DFT results

PBEsol gives KBiO2 in C2/c, #15 a formation energy of -1.4 eV/atom. MS0 predicts that Pb2HfZrO6 in P1 has a formation energy of -2.7 eV/atom. Experimentally, RuGa2 (Fddd) has a formation enthalpy of -123 kJ/mol (by direct synthesis calorimetry). r2SCAN gives RuGa2 in Fddd, #70 a formation energy of -0.4 eV/atom. In the lab, ThRh3 (Pm-3m) shows a formation enthalpy of -241 kJ/mol (high-temperature direct synthesis calorimetry). BEEF-vdW predicts that L12 ThRh3 has a formation energy of -0.7 eV/atom. LDA gives Sr3MgO in Pm-3m, #221 a formation energy of -1.2 eV/atom. PBE0 predicts that Ni2RuRe3O11F in Amm2, #38 has a formation energy of -1.5 eV/atom. r2SCAN predicts that Ca3CuGa3 in C2/m, #12 has a formation energy of -0.5 eV/atom. r2SCAN predicts that Mo4Mn5CrNi2 in C2/m, #12 (remark: doubtful: a missing or small moment may come from starting with too little spin, or none) has a formation energy of 0.2 eV/atom. PBEsol predicts that Zr8FeNiCo2 in P422 (1 + 1 superlattice) has a formation energy of -0.3 eV/atom. PBEsol predicts that AuCu4In in Cmmm, #65 has a formation energy of 0.0 eV/atom. Experimentally, RbPO3 (P21/c) has a formation enthalpy of -1237 kJ/mol (298.15 K, National Bureau of Standards evaluation of decomposition pressures). r2SCAN gives RbPO3 (rubidium metaphosphate) in R3m, #160 a formation energy of -2.2 eV/atom. r2SCAN+rVV10 gives Nb2Ru6B in Fm-3m, #225 a formation energy of -0.3 eV/atom.